First-principles data

Calculations on Ba2Au4InSn3 (P-4m2) with DFT-r2SCAN yield a density of states at the Fermi energy of 0.43 per eV per atom.

With DFT-r2SCAN, we obtain for Ti2VRh9 (P4/mmm) an electric field gradient V_zz at Ti of 0.12 ×10²¹ V/m², a quadrupole asymmetry parameter for titanium of 0.00, a Ti NQCC (absolute value) of 0.693 MHz, a highest nuclear quadrupole resonance frequency of titanium of 0.149 MHz, an electric field gradient V_zz at V of -0.12 ×10²¹ V/m² and a quadrupole asymmetry parameter for vanadium of 0.00.

Calculations on HgAsP (P3m1) with r2SCAN and r2SCAN+rVV10 yield a largest linear electro-optic coefficient of 2.65 pm/V, a largest product of the cubed refractive index and the Pockels coefficient of 91.9 pm/V and a largest electro-optic n³r normalised to the permittivity along the field of 8.49 pm/V.

With DFT-HSE06, we obtain for Tl2MgBr2Cl2 (I4/mmm) a formation energy of -1.40 eV atom⁻¹.

Calculations on TiCdAl2 (P4/mmm) with DFT-r2SCAN yield a formation energy of -0.25 eV atom⁻¹.

Calculations on silver at an interstitial site (Ag(i)) in amorphous Zr–O (33.3 at.% Zr and 66.7 at.% O) with DFT-HSE06 (remark: this method missed its lab check; a learned potential made the glass) yield a site-to-site standard deviation of the vertical transition level (+2 → +1) relative to the valence band maximum of 0.29 eV, a site-to-site standard deviation of the vertical transition level (0 → +1) relative to the valence band maximum of 0.22 eV, a site-to-site standard deviation of the vertical transition level (0 → -1) relative to the valence band maximum of 0.08 eV and a site-to-site standard deviation of the vertical transition level (-1 → 0) relative to the valence band maximum of 0.11 eV.

Calculations on Ba2CoWO6 (Fm-3m) with r2SCAN+U yield a net magnetic moment μ of 0.00 μ_B/atom. When it is measured, the saturation moment per atom is 0.21 μB (in a saturating field, 1.6 K, pulsed-field magnetization).

Calculations on a silicon-for-arsenic substitution (SiAs) in TiAs2O7 (titanium pyroarsenate) (C2/c) with r2SCAN with HSE06 band edges yield a zero-phonon line (ZPL) for electron capture at q = 0 of 3.54 eV, an E_rel (e⁻ capture at q = 0) of 1.03 eV, an average vibrational quantum for electron capture by a centre of charge 0 of 71 meV, a Huang–Rhys factor (lower bound) for electron capture in the 0 charge state of 14.6 and a free-to-bound emission peak (radiative electron capture, initial q = 0) of 2.51 eV.

With r2SCAN+U shifted to the HSE06 gap, we obtain for Sr3LaFe2O8 (Amm2) a refractive index n (λ → ∞) of 2.85, a high-frequency dielectric constant of 8.12, a long-wavelength birefringence of 0.939, a birefringence at a wavelength of 589 nm of 1.506 and an absorption threshold for vertical transitions at α = 1 μm⁻¹ of 1.15 eV.

With SevenNet-0 (machine-learned potential), we obtain for Li2CdSiSe2Te2 (C2) a Hill shear modulus of 7.88 GPa, a Hill-averaged Young's modulus of 21.54 GPa, a Hill-averaged Poisson ratio of 0.367, a polycrystalline longitudinal sound velocity of 2.962 km s⁻¹, a polycrystalline transverse sound velocity of 1.357 km s⁻¹ and a θ_D^el of 150.8 K.

Calculations on Zr3FeAl3Ge2 (P-62m) with DFT-r2SCAN yield a net magnetic moment μ of 0.00 μ_B/atom.

Calculations on AcAgTeSe (R-3m) with r2SCAN+rVV10 shifted to the HSE06 gap yield a calculated absorption onset relative to the band gap of 0.41 eV, an absorption threshold for vertical transitions at α = 10 μm⁻¹ of 2.85 eV, a direct-transition absorption coefficient α(589 nm) of 0.32 per μm and an ideal PCE at 0.5 μm absorber thickness (direct transitions only) of 15.2 %.

Calculations on a tin-for-yttrium substitution (SnY) in amorphous Y–O (40 at.% Y and 60 at.% O) (mean of the individual site values) with DFT-r2SCAN (remark: the same calculation in HSE06 failed its lab check; a learned potential made the glass) yield a (+1/0) donor level above the valence band of 2.90 eV, a (0/-1) acceptor level above the valence band of 1.78 eV and a (+1/-1) transition level above the valence band of 2.34 eV.

Calculations on Ir2Si (Pnma) with PBEsol + spin-orbit coupling yield a superconducting gap parameter Δ of 0.072 meV, a London penetration depth λ_L of 87 nm, a coherence length of 570 nm, an electronic heat capacity coefficient renormalised by electron-phonon coupling of 4.8 mJ/(K² mol of formula units), a density of states at the Fermi level for both spins of 0.48 per eV per atom and a plasma energy ħω_p of 2.7 eV.

With DFT-r2SCAN, we obtain for Ba2HoRuO6 (Fm-3m) an elastic tensor component C11 of 310 GPa, an elastic tensor component C12 of 74.3 GPa and an elastic tensor component C44 of 71.5 GPa.

With DFT (LDA), we obtain for W2NbCN2 (Imm2) (constrained to the Ta2NbCN2 lattice) an average DOS within approximately ±0.4 eV of the Fermi level of 0.386 states/eV per atom.

Calculations on Ba6Pd2O (C2/c) with DFT-r2SCAN yield a formation energy relative to the convex hull of 49 meV atom⁻¹, a cohesive energy (E_coh) of 3.46 eV atom⁻¹ and a mass density of 4.32 g cm⁻³.

With r2SCAN+U, we obtain for BaSr2Mn2Si4O14 (C2) (300 K) a κ_L along a in a single 100 nm grain of 2.0 W/(m K), a grain-interior phonon thermal conductivity parallel to b at 100 nm grain size of 2.2 W/(m K) and a κ_L along c in a single 100 nm grain of 2.6 W/(m K).

With DFT-r2SCAN, we obtain for a (110) surface slab of CaMgY2 (thickness ≈ 8 Å, indices referred to the ordered cell, Na substituted for the outermost Ca) an average DOS within approximately ±0.2 eV of the Fermi level of 1.239 states/eV per atom.

Calculations on SrZn(CO3)2 (R-3) with DFT-HSE06 yield a calculated smallest direct gap of 6.80 eV and a calculated band-gap energy (incl. SOC) of 6.10 eV.

With r2SCAN with HSE06 band edges, we obtain for a vanadium-for-zinc substitution in Zn5Se4S (R3m) (3a site (0, 0, 0.2), most favorable growth conditions for the defect) a formation energy with the Fermi level at midgap of 1.23 eV.

Calculations on Mn3Ni7Ge2 (I4/mmm) with DFT-r2SCAN yield a rigidity modulus of 75 GPa and a modulus of elasticity of 198 GPa.

With r2SCAN+rVV10 with HSE06 band edges, we obtain for N on Se's site in Ba4SeS3 (Cmmm) a zero-phonon energy for hole capture at a centre of charge -1 of 1.89 eV, a relaxation energy for hole capture in charge state -1 of 0.65 eV, an average vibrational quantum for hole capture by a center of charge -1 of 17 meV, a lower limit of the Huang-Rhys parameter for hole capture at q = -1 of 38.4, a classical energy barrier for hole capture by multiphonon emission at charge -1 of 0.58 eV and a photoluminescence peak energy for radiative recombination of a valence-band hole with the defect in charge state -1 of 1.23 eV.

Calculations on HfTiNb2Se8 (C2/m) with r2SCAN+D3(BJ) yield a V/N of 22.6 Å³ per atom.